Tb
First ionization energy: 566 kJ/mol

Gd
First ionization energy: 593 kJ/mol